Computed values

CaSeO4 (I4_1/amd, no. 141) was studied in r²SCAN, where its calculated E_gap equals 4.50 eV.
Within r²SCAN, ScFe2CP (Cmcm, no. 63) (remark: metallic, and in good metals electrons carry most of the heat) is found to have a ratio of bulk to shear moduli (K/G) of 1.66, a longitudinal sound velocity of 6.94 km s⁻¹, a shear wave velocity of 4.01 km s⁻¹, an average sound velocity of 4.45 km s⁻¹, a θ_D of 577 K and a κ_ph,min of 1.6 W/m·K.
Ba2AgAl (P2_1/m, no. 11) was studied in r²SCAN, where its formation enthalpy equals -0.22 eV atom⁻¹.
Within r2SCAN+rVV10, Fr4NpO5 (I4, no. 79) is found to have a net magnetization of 0.00 μB per atom.
A free-standing 2D crystal of GaSe (two layers, parallel, Se over a deeper Se) was studied in rev-vdW-DF2, where its ionization energy equals 5.67 eV.
K6AlBi3 (P2_1/m, no. 11) was studied in r2SCAN+rVV10, where its atomic volume equals 38.0 A^3/atom.
an YRh2(111) slab (Fd-3m, no. 227) (a half layer of Rh termination above Y) was studied in r²SCAN, where its vertical relaxation of surface rhodium (negative towards the centre of the slab) equals -0.07 Å.
Within r²SCAN, CaMoO4 (C2/m, no. 12) is found to have a strongest IR peak position of 735 cm⁻¹, an integrated intensity of the strongest infrared absorption band of 716 km/mol, a total infrared absorption intensity of 3944 km/mol and a highest polar longitudinal optical phonon frequency of 997 cm⁻¹.
Sr3Ag2Sc2O5S2 (I4/mmm, no. 139) was studied in r²SCAN, where its hydrostatic pressure coefficient of the energy gap equals 31.8 meV/GPa, its calculated slope of E_g versus the natural logarithm of volume equals -2.84 eV, its calculated a_V (lowest direct gap) equals -2.84 eV and its inverse volume compressibility equals 89.3 GPa.
Within r²SCAN, KBaB5O9 (P2_1/c, no. 14) is found to have a square root of the per-axis mean-square displacement (MSD) of K at 0 K of 0.060 Å, a square root of the per-axis mean-square displacement (MSD) of Ba at 0 K of 0.038 Å, a square root of the per-axis mean-square displacement (MSD) of B at 0 K of 0.053 Å and a square root of the per-axis mean-square displacement (MSD) of O at 0 K of 0.059 Å.
LiMnIn4Se8 (R3m, no. 160) was studied in r2SCAN+rVV10, where its calculated energy gap E_g in the insulating spin channel equals 0.71 eV.
Ba2CaBi2CuF14 (C2/c) was studied in r²SCAN, where its formation energy relative to the convex hull equals 56 meV/atom, its cohesive energy (E_coh) equals 4.54 eV atom⁻¹, its theoretical density equals 5.62 g/cm^3 and its formation enthalpy with spin-orbit coupling equals -3.133 eV atom⁻¹.
Within r²SCAN, La2ZnGa4Al3 (P-4m2) is found to have a Zn quadrupolar coupling constant C_Q (absolute value) of 9.19 MHz and a highest Zn NQR frequency of 2.76 MHz.
Ce2PdIn8 (P4/mmm, no. 123) was studied in r²SCAN, where its palladium electric field gradient (V_zz) equals -1.91 ×10²¹ V/m², its EFG asymmetry parameter η at the Pd site equals 0.00, its Pd quadrupolar coupling constant C_Q (absolute value) equals 30.6 MHz and its highest Pd NQR frequency equals 9.17 MHz.
CaFeV(P2O7)2 (P1) was studied in r2SCAN+U, where its shear elastic modulus equals 36.6 GPa, its Young's modulus E equals 92.1 GPa, its Poisson's ratio (μ) equals 0.26, its theoretical density equals 3.12 g/cm^3, its inverse volume compressibility equals 56.3 GPa and its A^U equals 1.6.
SrAl2Te2Se2 (Cccm, no. 66) was studied in r2SCAN+rVV10, where its shear elastic modulus equals 14.7 GPa, its Young's modulus E equals 38.0 GPa, its Poisson's ratio (μ) equals 0.29, its theoretical density equals 4.37 g/cm^3, its inverse volume compressibility equals 29.6 GPa and its A^U equals 2.8.
Within r2SCAN+rVV10, MnV2S6 (C2/m) is found to have a ratio of bulk to shear moduli (K/G) of 1.87, a longitudinal sound velocity of 4.56 km s⁻¹, a shear wave velocity of 2.55 km s⁻¹, an average sound velocity of 2.83 km s⁻¹, a θ_D of 320 K and a κ_ph,min of 0.77 W/m·K.
HoPt2In (P6_3/mmc, no. 194) was studied in r²SCAN, where its bulk elastic modulus equals 139 GPa.
Within r²SCAN, C on N's site next to Ca on Al's site in wurtzite AlN (P63mc) is found to have an acceptor ionization energy (0/1-) of 0.87 eV and a (1-/2-) thermodynamic transition level above the valence band edge of 2.80 eV.
AlCr4Se8 (F-43m, no. 216) was studied in r²SCAN, where its saturation magnetisation μ_0M_s equals 0.45 T and its DOS spin polarization at E_F equals 100 %.
LaAuIn3 (I4mm, no. 107) was studied in r²SCAN (remark: metallic, and in good metals electrons carry most of the heat), where its ratio of bulk to shear moduli (K/G) equals 2.47, its longitudinal sound velocity equals 3.53 km s⁻¹, its shear wave velocity equals 1.81 km s⁻¹, its average sound velocity equals 2.03 km s⁻¹, its θ_D equals 205 K and its κ_ph,min equals 0.46 W/m·K.
A neutral S-on-Se antisite defect in TiMo3S6Se2 (Pmm2, no. 25) (24-atom cell, from the pure elements) was studied in r2SCAN+D3(BJ), where its formation energy E_f equals -0.44 eV.
When LiGaO2 (Pna21) is measured, the thermal conductivity is 17 W/(m K) (single crystal, 295 K, 3-omega). LiGaO2 (Pna2_1, no. 33) was studied in Boltzmann equation in r2SCAN, where its off-diagonal share of κ_lat at 300 K with the r2SCAN meta-GGA equals 0.95 %, its anisotropy factor κ_lat(max)/κ_lat(min) at T = 300 K from the BTE with the r2SCAN meta-GGA equals 1.16, its minimum over directions of the lattice thermal conductivity κ_l at 300 K from r2SCAN Boltzmann transport equals 20.14 W/m·K, its r2SCAN average phonon linewidth-to-frequency ratio at 300 K equals 0.9 % and its r2SCAN BTE lattice thermal conductivity at 300 K, averaged over x, y and z equals 21.79 W/m·K.
NiCr5S8 (P2/m, no. 10) was studied in r²SCAN, where its atomic volume equals 16.7 A^3/atom.
Within r²SCAN, SrCa2YPt (P4/mmm, no. 123) is found to have an ε_2^inter(3 eV) of 4.4 and an ε_2^inter(5 eV) of 2.7.
Mg4PtBi (C2/c) was studied in r²SCAN, where its spectral reflectance R(λ) at 450 nm equals 59 %, its spectral reflectance R(λ) at 550 nm equals 57 %, its spectral reflectance R(λ) at 633 nm equals 57 % and its spectral reflectance R(λ) at 650 nm equals 58 %.
Zr6CuAl2 (P-62m, no. 189) was studied in r²SCAN, where its volume-normalized absorption cross section of a small nanosphere in water (400–700 nm) equals 16 μm²/μm³ and its volume-normalized absorption cross section of a small nanosphere in water (700–1350 nm) equals 5.0 μm²/μm³.
NiPd4Au2 (Cmmm) was studied in r²SCAN, where its atomic volume equals 15.3 A^3/atom.
CsKMnCl4 (P21/m) was studied in r2SCAN+U+rVV10, where its m_e* equals 0.72 m0.
ordered Sc0.5In0.5N (R-3m, no. 166) (+0.75% biaxial strain in the (0001) plane) was studied in HSE, where its calculated E_gap equals 2.23 eV.
Within r2SCAN+rVV10 shifted to the HSE06 gap, C14H12Br2HgN2O4 (C2/c, no. 15) is found to have an index of refraction at 24° to the a-axis for a wavelength of 589 nm of 1.73, a refractive index along the b axis at 589 nm of 1.76 and an index of refraction at 589 nm for light polarized 39° from the c-axis of 2.02.
Ca2Ga2Si (C2/m) was studied in r²SCAN, where its shear elastic modulus equals 40.5 GPa, its Young's modulus E equals 96.7 GPa, its Poisson's ratio (μ) equals 0.19, its theoretical density equals 3.54 g/cm^3, its inverse volume compressibility equals 51.5 GPa and its A^U equals 0.47.